Simulation summary

MnCo3Ga2 in Cmmm, (010) surface, 5.9 Å film
functional: PBEsol+DMFT
maximum PM-phase persistent d-shell moment: 2.893 Bohr magnetons
largest instantaneous d-electron local moment: 3.210 Bohr magnetons

tetragonal K$_{4}$W$_{2}$OCl$_{10}$ in I4/mmm, tetragonal
functional: r²SCAN+U+rVV10
incompressibility: 20 GPa

Pnma GeS(100) on P42/mnm MnO2(101)
functional: r²SCAN+rVV10
ideal work of separation: 1.02 J/m²
shortest interatomic distance across the interface: 1.82 angstrom
interface dipole: -1.38 eV

monoclinic ZrS$_{3}$ in P2$_{1}$/m, monoclinic, [100] axis strained uniaxially by +1%
functional: HSE06+D3
calculated band-gap energy: 2.0 eV
experiment: unstrained ZrS3 (ZrSe3 type, P21/m): optical gap = 2.2 eV (optical absorption)

tetragonal AuSn$_{5}$P$_{4}$ in I4/mmm, tetragonal
functional: r2SCAN meta-GGA
DOS at E$_{F}$ with SOC: 0.40 per eV per atom

Cu4SiP8 in I41/a, holes
functional: HSE06 with spin–orbit coupling
maximum power factor per unit relaxation time (PF/τ) at 300 K: 17 ×10¹⁰ W/(m K² s)
maximum power factor per unit relaxation time (PF/τ) at 600 K: 38 ×10¹⁰ W/(m K² s)
maximum power factor per unit relaxation time (PF/τ) at 900 K: 55 ×10¹⁰ W/(m K² s)

Al4PAsSb2 in Pmm2
functional: PET-OMat-S (machine-learned potential)
minimum optical phonon frequency ω$_{min}$ at the Γ point (imaginary modes negative): 57.66 cm-1
average κ$_{L}$ at 300 K: 20.26 W m⁻¹ K⁻¹
direction-averaged lattice contribution to the thermal conductivity at 300 K with every element isotopically pure: 20.48 W m⁻¹ K⁻¹

AgSnSbS4 in Imma
functional: r2SCAN meta-GGA
occupied Sb 5s band centre relative to the VBM: -7.93 eV
electron occupation of the 5p subshell per antimony atom: 2.2
electron occupation of the 3p subshell per sulfur atom: 4.7
occupied S 3p band centre relative to the VBM: -3.27 eV

orthorhombic BiIn$_{2}$SbO$_{8}$ in Cmmm, orthorhombic
functional: r2SCAN meta-GGA
percent change in lattice parameter a per 1% change in volume: 0.32
relative change in lattice constant b (%) for a volume expansion of 1%: 0.52
percent c-axis strain at 1% volumetric strain: 0.15

interface of MgSe with Zn$_{0.5625}$Cd$_{0.4375}$Se (substrate: InP(001))
functional: HSE06 with spin–orbit coupling
band offset CBM(Zn$_{0.5625}$Cd$_{0.4375}$Se) − CBM(MgSe): -0.881 eV
band offset VBM(MgSe) − VBM(Zn$_{0.5625}$Cd$_{0.4375}$Se): -0.867 eV
calculated energy gap of MgSe: 3.524 eV
calculated energy gap of Zn$_{0.5625}$Cd$_{0.4375}$Se: 1.776 eV

orthorhombic Pd$_{8}$Bi$_{4}$S in Pmm2, orthorhombic
functional: r2SCAN meta-GGA
bare intraband plasma frequency ħω_p: 3.49 eV
minimum unscreened plasma energy over polarizations: 1.79 eV
ħω of the lowest plasmon: 13.91 eV
plasmonic quality factor −ε$_{1}$/ε$_{2}$ at 633 nm: 0.29
solar absorptance of an opaque sample: 36 %
visible transmittance T$_{vis}$ at a film thickness of 10 nm: 23 %

monoclinic CrReO$_{4}$ in C2/m, monoclinic
functional: HSE06 hybrid DFT
maximum absolute local magnetic moment on Cr (atomic-sphere integration): 2.39 Bohr magnetons
maximum absolute local magnetic moment on Re (atomic-sphere integration): 0.48 Bohr magnetons
experiment: ordered moment = 1.91 μB (for Cr, 2 K, neutron powder diffraction), ordered moment = 0.3 μB (for Re, 2 K, neutron powder diffraction)

triclinic C$_{18}$H$_{16}$N$_{2}$O in P$\bar{1}$, triclinic
functional: r²SCAN+rVV10 shifted to the HSE06 gap
photon energy hν at the 10 per micron onset of direct absorption: 3.25 eV
α$_{direct}$ at λ = 589 nm: 0.00 per μm
η$_{max}$ of an ideal 0.5 μm thick solar cell (direct transitions only): 3.9 %

orthorhombic BaAu$_{2}$P$_{4}$ in Fddd, orthorhombic, p-type transport
functional: HSE06 with spin–orbit coupling
thermoelectric power (TEP) at 600 K with doping of 1e+18 per cubic centimetre: 583 μV K⁻¹
thermoelectric power (TEP) at 600 K with doping of 1e+19 per cubic centimetre: 390 μV K⁻¹
thermoelectric power (TEP) at 600 K with doping of 1e+20 per cubic centimetre: 194 μV K⁻¹
thermoelectric power (TEP) at 600 K with doping of 1e+21 per cubic centimetre: 42 μV K⁻¹

monoclinic Ca$_{3}$P$_{3}$N$_{7}$ in P2/c, monoclinic
functional: r2SCAN meta-GGA
incompressibility: 106 GPa

trigonal CsCdAlCl$_{6}$ in P312, trigonal
functional: r²SCAN+rVV10
electron eff. mass (ab plane): 0.53 m₀
effective mass of electrons along the crystallographic c axis: 0.64 m₀

tetragonal MgTa$_{2}$O$_{6}$ in P4$_{2}$/mnm, tetragonal, titanium substituting for tantalum, at the chemical potential limit most favorable to the defect
functional: r²SCAN with HSE06 band edges
remark: further charges may be stable
midgap formation energy: 0.14 eV

monoclinic Ba$_{2}$GeTe$_{2}$Se$_{2}$ in P2$_{1}$/m, monoclinic, fluorine substituting for tellurium, 2e Wyckoff site, (x, y, z) = (0.61, 0.25, 0.91)
functional: HSE06 hybrid DFT
(+1/-1) transition level above the valence band: 0.86 eV
(+1/-1) transition level below the conduction band: 0.69 eV

hexagonal Ta$_{2}$GaB in P6$_{3}$/mmc, hexagonal
functional: r2SCAN meta-GGA
elastic constant C$_{11}$: 335 GPa
elastic constant C$_{12}$: 110 GPa
elastic constant C$_{13}$: 127 GPa
elastic constant C$_{33}$: 290 GPa
elastic constant C$_{44}$: 150 GPa

ZrTiN in C2/m, (010) surface, 4.7 Å film
functional: HSEsol
density of states within about 0.2 eV of the Fermi energy: 0.544 states/eV per atom

clinohedrite (CaZnSiO$_{4}$·H$_{2}$O)
functional: MPB, on r²SCAN with the gap of HSE06
min. pitch of two adjacent waveguides operating at 1550 nm: 4615 nm

HfOs on InGaAs2(001)
functional: r²SCAN with HSE06 band edges
remark: this method failed its lab check
n-type Schottky barrier height: -0.09 eV
p-type Schottky barrier height: 0.61 eV

Ba3TiS5 in I4/mcm, holes
functional: r²SCAN with spin–orbit coupling
maximum power factor per unit relaxation time (PF/τ) at 300 K: 9.9 ×10¹⁰ W/(m K² s)
maximum power factor per unit relaxation time (PF/τ) at 600 K: 24 ×10¹⁰ W/(m K² s)
maximum power factor per unit relaxation time (PF/τ) at 900 K: 31 ×10¹⁰ W/(m K² s)

monoclinic Tc$_{3}$NiP$_{4}$ in Pm, monoclinic
functional: r2SCAN meta-GGA
bare intraband plasma frequency ħω_p: 2.33 eV
minimum unscreened plasma energy over polarizations: 1.54 eV
ħω of the lowest plasmon: 23.18 eV
solar absorptance of an opaque sample: 50 %
visible transmittance T$_{vis}$ at a film thickness of 10 nm: 23 %
width of the energy range where the principal components of Re ε differ in sign: 0.00 eV